Calculated properties

Q: What does PBE give for hexagonal close-packed yttrium (at 4 GPa)?
A: The density of states within about 0.2 eV of the Fermi energy is 1.915 states/eV per atom and the average electron speed at the Fermi level is 2.600 10⁵ m/s.

Task: estimate the r²SCAN result for Cd4 Cl1 I1 P6 (C2, #5) (+1.6% (010) biaxial strain).
Answer: computed band gap E_g 1.42 eV

Q: What does HSEsol give for O4 Ti1 Zr1 (R-3m, #166) (at 10 GPa)?
A: The computed lowest direct bandgap is 3.281 eV.
Experimentally, O4 Ti1 Zr1 (alloy, Pbcn) at ambient pressure has a band gap of 3.65 eV (diffuse reflectance at room temperature).

Q: What does HSE06 give for CsTmZnSe3 (Cmcm) (remark: 4f levels left out)?
A: The computed minimum direct band gap is 3.13 eV.

Task: estimate the r²SCAN result for ScMn2 Laves phase (spin-restricted).
Answer: cell volume per atom 13.6 Å³ per atom

Task: estimate the PBEsol result for ε-HfH2 (I4/mmm) (+1.6% biaxial strain in the (001) plane).
Answer: lattice strain perpendicular to the (001) planes -2.129 %

Task: estimate the r2SCAN, of the electrons alone result for AgC4N3 (silver tricyanomethanide) (P21/m, #11).
Answer: Δn 0.482 and real part of the refractive index 1.832

Task: estimate the r²SCAN result for ZnAl2ZrN4 (P63mc).
Answer: ΔE_f -1.35 eV per atom

Q: What does r2SCAN+rVV10 give for Bi2 Nb3 Te5 (I-43m, #217)?
A: The computed band gap E_g is 0.75 eV.

Task: estimate the r²SCAN result for Sr4Bi2O (I4/mmm) (no spin).
Answer: bulk modulus B_0 42 GPa

Task: estimate the r²SCAN result for LiAlS2 (R32).
Answer: ρ_calc 1.65 g/cm³, energy relative to competing phases 118 meV/atom and E_coh 4.13 eV per atom

Q: What does r2SCAN+rVV10 give for N1 O2 Ti2 (P-3m1, #164)?
A: The width of the photon-energy interval showing hyperbolic behaviour is 0.00 eV, the C*_ab is 36, the lightness in CIE L*a*b* colour space is 42, the a* (+ red, − green) is 34, the b* (yellowness/blueness) is -13 and the minimum plasma frequency over polarization directions is 2.03 eV.

Q: What does PBEsol give for MgGeN2 (magnesium germanium nitride) (R-3m, #166)?
A: The harmonic average of the effective mass of holes over crystal directions is 0.715 m₀, the G_VRH is 152.7 GPa, the E_VRH is 364.4 GPa, the C11 is 454.8 GPa and the C12 is 114.2 GPa.

Q: What does PBE+D3(BJ) give for Ag1 Ga1 (P-6m2, #187)?
A: The average electron speed at the Fermi level is 11.61 10⁵ m/s, the direction-averaged ω_p is 7.722 eV, the intraband plasma energy for polarisation parallel to the basal plane is 7.693 eV, the c-axis Drude plasma frequency is 7.780 eV, the directionally averaged resistivity–mean free path product is 10.43 10⁻¹⁶ Ω m² and the basal-plane resistivity scaling figure of merit (ρ_0λ) is 10.38 10⁻¹⁶ Ω m².

Q: What does r²SCAN give for Bi1 Cs1 Pb1 S3 (P3m1, #156)?
A: The ρ_calc is 6.02 g/cm³, the energy relative to competing phases is 4 meV/atom and the E_coh is 3.26 eV per atom.

Q: What does PBE give for C4 Nb5 S1 (R-3m, #166)?
A: The ρ_calc is 6.74 g/cm³, the energy relative to competing phases is 58 meV/atom, the E_coh is 7.57 eV per atom and the D(E_F) is 0.49 per eV per atom.

Q: What does r²SCAN give for Mo3 W1 (P2/m, #10)?
A: The density of states within about 0.2 eV of the Fermi energy is 0.522 states/eV per atom, the average electron speed at the Fermi level is 7.688 10⁵ m/s, the G_VRH is 135.7 GPa, the E_VRH is 351.2 GPa, the direction-averaged ω_p is 8.156 eV and the directionally averaged resistivity–mean free path product is 6.846 10⁻¹⁶ Ω m².

Q: What does BLYP give for Fe1 Pd1 (Pm-3m, #221) (remark: not the ground state)?
A: The computed band gap E_g is 0.00 eV.

Task: estimate the PBEsol result for CaLuPd6Ge (P21/m).
Answer: cell volume per atom 17.2 Å³ per atom

Task: estimate the r²SCAN result for Ba3 O9 Te2 (P63/mmc, #194).
Answer: ρ_calc 5.90 g/cm³, energy relative to competing phases 54 meV/atom and E_coh 4.69 eV per atom

Task: estimate the PBE result for Ca2YbAl2H2 (I4/mmm).
Answer: cell volume per atom 20.1 Å³ per atom

Task: estimate the r²SCAN result for B1 Ga1 Mn3 (Pm-3m, #221).
Answer: magnetic moment per atom 1.93 Bohr magnetons per atom

Q: What does r²SCAN give for K1 Pb2 Tb1 Tl4 (P4/mmm, #123)?
A: The ΔE_f is -0.18 eV per atom.

Task: estimate the r²SCAN result for Ga1 Li1 O3 Zn1 (P21/c, #14).
Answer: ρ_calc 4.52 g/cm³, energy relative to competing phases 42 meV/atom and E_coh 4.38 eV per atom

Task: estimate the r²SCAN result for Eu1 O6 Ta2 (P4/mmm, #123).
Answer: ρ_calc 8.23 g/cm³, E_coh 7.17 eV per atom and D(E_F) 0.30 per eV per atom

Task: estimate the PBE+D3(BJ) result for BN (boron nitride) (F-43m, #216) (-3% (001) biaxial strain).
Answer: lowest Γ-point phonon frequency excluding acoustic modes (imaginary reported as negative) 1092 1/cm

Q: What does r2SCAN+U give for Ag1 F3 Fe1 (Cmmm, #65)?
A: The ΔE_f is -1.93 eV per atom.

Task: estimate the MACE-MPA-0 (machine-learned potential) result for Ti5RuAlC3 (R3m) (+2% uniaxial strain along [0001]).
Answer: energy difference ΔE with respect to the unstrained lattice 4.020 meV/atom and uniaxial stress (+ tensile, − compressive) 5.209 GPa

Q: What does r²SCAN give for Ca1 Na2 O4 Pb1 (P2/c, #13)?
A: The computed minimum direct band gap is 2.02 eV.

Q: What does r²SCAN give for LaTiOsO6 (F-43m)?
A: The cell volume per atom is 12.7 Å³ per atom.

Task: estimate the MACE-MPA-0 (machine-learned potential) result for Hf2CB (R-3m).
Answer: G_VRH 123.2 GPa, E_VRH 308.5 GPa, C11 354.9 GPa, C12 114.1 GPa, C13 145.6 GPa and C33 348.8 GPa

Task: estimate the PET-MAD-S 1.6 (machine-learned potential) result for Al2 C1 N1 Nb4 (P-3m1, #164).
Answer: C44 138.9 GPa, Poisson's ratio (Voigt–Reuss–Hill average) 0.239, longitudinal sound speed in the polycrystalline material 7.099 km s⁻¹, speed of sound (shear waves, polycrystal) 4.159 km s⁻¹ and Debye temperature (elastic) 565.7 K